First-principles data

MgCd<sub>2</sub>Be<sub>2</sub>Te<sub>5</sub> [#119]; r2SCAN meta-GGA; lowest optical-branch frequency at the BZ center (negative for an imaginary mode) 31.45 1/cm; direction-averaged optical dielectric constant 6.719; directionally averaged long-wavelength refractive index 2.592
Ga<sub>3</sub>AlAs<sub>2</sub>Sb<sub>2</sub> [#25], (100) biaxial strain, ε<sub>∥</sub> = +1.6%, ε<sub>⊥</sub> = 0; r2SCAN meta-GGA; lowest optical-branch frequency at the BZ center (negative for an imaginary mode) 55.21 1/cm
VRh [Cmmm]; DFT-LDA; lowest optical-branch frequency at the BZ center (negative for an imaginary mode) 142.4 1/cm
TiPt<sub>3</sub>S<sub>8</sub> [#164]; r2SCAN+D3(BJ); lowest optical-branch frequency at the BZ center (negative for an imaginary mode) 22.55 1/cm
RhPt2Sn [P4/mmm], +2.4% uniaxial strain along [110], other dimensions held; PET-OMat-S (machine-learned potential); lowest optical-branch frequency at the BZ center (negative for an imaginary mode) 81.69 1/cm
ramsdellite TiO2 [Pnma], +2.4% biaxial strain in the (100) plane; r2SCAN meta-GGA; lowest optical-branch frequency at the BZ center (negative for an imaginary mode) 54.52 1/cm; direction-averaged optical dielectric constant 5.700; directionally averaged long-wavelength refractive index 2.388 [expt.: unstrained TiO2 (P42/mnm): electronic permittivity = 6.34 (average over crystal directions); unstrained TiO2 (phase not stated): refractive index = 2.58]
Cd<sub>6</sub>S<sub>3</sub>Se<sub>2</sub>Te [#115]; DFT (PBEsol); lowest optical-branch frequency at the BZ center (negative for an imaginary mode) 27.25 1/cm; isotropic average of the lattice thermal conductivity tensor at 300 K 4.849 W/(m·K); phonon thermal conductivity κ<sub>ph</sub> in the plane normal to c at 300 K 5.371 W/(m·K); c-axis κ<sub>lat</sub> at 300 K 3.807 W/(m·K); mean phonon thermal conductivity κ<sub>ph</sub> at 300 K, excluding phonon-isotope scattering 4.940 W/(m·K)
Mg2GeSiSb4 [I-4]; r2SCAN meta-GGA; lowest optical-branch frequency at the BZ center (negative for an imaginary mode) 52.31 1/cm
2H-VSe<sub>2</sub>; BEEF-vdW; lowest optical-branch frequency at the BZ center (negative for an imaginary mode) 19.82 1/cm
YZrAl<sub>4</sub> [#216]; PET-OMat-S (machine-learned potential); lowest optical-branch frequency at the BZ center (negative for an imaginary mode) 153.1 1/cm
Cd4SSeTe2 [P-42m, #111]; Stillinger-Weber (force field); lowest optical-branch frequency at the BZ center (negative for an imaginary mode) 78.52 1/cm
Sn3S5Te [P3m1]; rVV10; lowest optical-branch frequency at the BZ center (negative for an imaginary mode) 19.35 1/cm
LiAg<sub>3</sub>I<sub>4</sub> [#121], +2% (001) biaxial strain; DFT (PBEsol); lowest optical-branch frequency at the BZ center (negative for an imaginary mode) 28.13 1/cm; direction-averaged optical dielectric constant 4.777; directionally averaged long-wavelength refractive index 2.186; Δn (n<sub>e</sub> − n<sub>o</sub>) -0.035
beta-TaNO [#14], (001) biaxial strain, ε<sub>∥</sub> = +2%, ε<sub>⊥</sub> = 0; DFT (PBEsol); lowest optical-branch frequency at the BZ center (negative for an imaginary mode) 118.6 1/cm; direction-averaged optical dielectric constant 8.838; directionally averaged long-wavelength refractive index 2.973
Cu2InGaSe2Te2 [C2], -1.5% biaxial strain in the (001) plane; PET-OMAD-S (machine-learned potential); lowest optical-branch frequency at the BZ center (negative for an imaginary mode) 47.78 1/cm
Ca<sub>2</sub>MgTe<sub>2</sub>S [#71]; r2SCAN meta-GGA; lowest optical-branch frequency at the BZ center (negative for an imaginary mode) -162.4 1/cm; direction-averaged optical dielectric constant 5.762; directionally averaged long-wavelength refractive index 2.400
Sc<sub>2</sub>SnP [#166]; HSE06 hybrid DFT; lowest optical-branch frequency at the BZ center (negative for an imaginary mode) 104.3 1/cm
PtNi [#166]; HSE06 hybrid DFT; lowest optical-branch frequency at the BZ center (negative for an imaginary mode) 134.6 1/cm
Li<sub>4</sub>OBr<sub>2</sub> [#139]; DFT (PBEsol); lowest optical-branch frequency at the BZ center (negative for an imaginary mode) 87.74 1/cm
K<sub>2</sub>PtS<sub>2</sub> [#36]; PET-OMat-S (machine-learned potential); lowest optical-branch frequency at the BZ center (negative for an imaginary mode) 17.92 1/cm
HfTe [#109]; r2SCAN meta-GGA; lowest optical-branch frequency at the BZ center (negative for an imaginary mode) 92.83 1/cm
BaZnO2 [P3121], -3% uniaxial strain along [1-100], other dimensions held; PET-MAD-S 1.6 (machine-learned potential); lowest optical-branch frequency at the BZ center (negative for an imaginary mode) 76.91 1/cm
ZnSb<sub>2</sub>Se [#160]; PET-OMAD-S+D3(BJ) (machine-learned potential); lowest optical-branch frequency at the BZ center (negative for an imaginary mode) 35.06 1/cm
Lu<sub>2</sub>HfO<sub>5</sub> [#15]; r2SCAN meta-GGA; lowest optical-branch frequency at the BZ center (negative for an imaginary mode) 83.34 1/cm
Zn3SnSeTe3 [P4/mmm]; DFT (PBEsol); lowest optical-branch frequency at the BZ center (negative for an imaginary mode) -105.0 1/cm
NaOsF<sub>6</sub> [#148]; SevenNet-0 (machine-learned potential); lowest optical-branch frequency at the BZ center (negative for an imaginary mode) -65.31 1/cm
AgZn<sub>2</sub>GaSe<sub>4</sub> [#121], under uniaxial strain of +2.4% in the [110] direction; PET-OMat-S+D3(BJ) (machine-learned potential); lowest optical-branch frequency at the BZ center (negative for an imaginary mode) 38.54 1/cm
CrPt2 [Cm]; MACE-MPA-0 (machine-learned potential); lowest optical-branch frequency at the BZ center (negative for an imaginary mode) 39.16 1/cm
Sc<sub>2</sub>SbAsO<sub>6</sub> [#160], -0.8% (10-10) biaxial strain; PET-OMat-S+D3(BJ) (machine-learned potential); lowest optical-branch frequency at the BZ center (negative for an imaginary mode) 24.20 1/cm
Sr<sub>2</sub>CuInO<sub>3</sub>Se [#129], in the unit cell of Sr<sub>2</sub>CuInO<sub>3</sub>S; MACE-MPA-0 (machine-learned potential); lowest optical-branch frequency at the BZ center (negative for an imaginary mode) -72.70 1/cm
RbSrAs [#129]; PET-OMat-S (machine-learned potential); lowest optical-branch frequency at the BZ center (negative for an imaginary mode) 28.16 1/cm
MgZrF<sub>6</sub> [#148]; HSE06 hybrid DFT; lowest optical-branch frequency at the BZ center (negative for an imaginary mode) 31.97 1/cm